## K2CuNbS4 (Fddd)
revTPSS results
volume: 26.8 Å³/atom
expt.: volume 26.50 Å³/atom (diffraction)

## Li2NbO2N (C2/c, monoclinic)
r²SCAN results
electrons per atom (filled shells, Nb 4d): 2.7
band centre from the valence band top (filled shells, Nb 4d): -3.87 eV
electrons per atom (filled shells, O 2p): 5.1
band centre from the valence band top (filled shells, O 2p): -2.99 eV
electrons per atom (filled shells, N 2p): 4.2
band centre from the valence band top (filled shells, N 2p): -2.11 eV

## BaZrTe3 (Pnma)
r2SCAN+rVV10 shifted to the HSE06 gap results
refractive index at long wavelengths: 3.96
electronic permittivity: 15.6
refractive index at 589 nm: 3.99
birefringence at long wavelengths: 1.123
birefringence at 589 nm: 1.262
onset of direct absorption at 1 per μm: 0.35 eV

## LaPd3Rh4O12 (Im-3, cubic)
r²SCAN results
plasma frequency: 1.08 eV
rms Fermi velocity: 1.02 ×10⁵ m/s
resistivity times mean free path: 47.7 ×10⁻¹⁶ Ω m²
spin polarisation of current: -20 %

## Na2CeTiSe4 (P2/m, monoclinic)
r²SCAN results
nearest neighbours (Ti–Se): 2.65 Å
nearest neighbours (Ce–Se): 2.91 Å
nearest neighbours (Na–Se): 2.93 Å

## Ba3SiS5 (Pnma, orthorhombic)
r2SCAN+rVV10 results
mean phonon frequency (Ba): 85 cm-1
mean phonon frequency (Si): 409 cm-1
mean phonon frequency (S): 217 cm-1

## MnScSe3 (R-3, rhombohedral)
r²SCAN results
site moments (Mn): 3.96 μB
site moments (Sc): 0.10 μB
site moments (Se): -0.09 μB

## YAM (Y4Al2O9)
r²SCAN results
formation energy: -3.71 eV/atom

## Mg3BeN2O (P4/mmm, tetragonal)
GGA-PBEsol results
elastic constant C33: 326.7 GPa
elastic constant C44: 43.90 GPa
Poisson's ratio (Hill average): 0.267
longitudinal speed of sound in a polycrystal: 8.880 km/s
transverse speed of sound in a polycrystal: 5.003 km/s
elastic Debye temperature: 763.7 K

## Y2RuNi (Fm-3m, cubic), (110) face, 9.5 Å thin film
r2SCAN+rVV10 results
surface energy: 1.66 J/m2

## Sm4N2S3 (C2/m, monoclinic)
HSE results
remark: 4f levels left out
theoretical least direct gap: 2.16 eV

## BaPr2PdO5 (P4/mbm, tetragonal)
r²SCAN results
shear modulus: 57.7 GPa
Young's modulus: 151 GPa
Poisson ratio: 0.31
density: 7.28 g/cm³
hydrostatic bulk modulus: 131 GPa
universal anisotropy index: 0.27

## Ni5Nb(PO4)6 (R3, rhombohedral)
r2SCAN+U results
magnetic moment: 0.00 μB/atom

## In8SiGe3O4 (C2, monoclinic)
SevenNet-l3i5 (machine-learned potential) results
highest zone-centre vibration of the computed cell: 277.4 cm⁻¹
energy of mixing from In2GeO and In2SiO in the I-42d structure: -0.064 meV/atom

## monoclinic ZrO2 (P21/c), Ge on Zr's site next to Hf on Zr's site
HSE results
metastable transition level above valence band (0/-1): 3.95 eV
metastable transition level below conduction band (0/-1): 1.26 eV
metastable transition level above valence band (-1/-2): 3.46 eV
metastable transition level below conduction band (-1/-2): 1.75 eV

## ThRu4As12 (Im-3, cubic)
r²SCAN results
theoretical least direct gap: 0.72 eV
theoretical band gap with spin-orbit coupling: 0.34 eV